Calculated properties

| compound | space group | lab value | method | result |
|---|---|---|---|---|
| cesium hexachloroselenate | Fm-3m | volume = 30.00 Å³/atom (diffraction) | PET-OMat-S (machine-learned potential) | atomic volume 34 Å^3/atom |
| scheelite-type BaMoO4 | I41/a | optical gap = 4.5 eV (scheelite, powder, ball-milled 5 h at 500 rpm, crystallite size 24 nm, UV-Vis absorption) | DFT-LDA | theoretical band gap 4.0 eV |
| AgLiPo | F-43m | - | r2SCAN+rVV10 | heat of formation -0.4 eV atom⁻¹ |
| Cs5AuP2 | R-3m | - | HSE06 hybrid DFT | theoretical direct band gap 1.71 eV |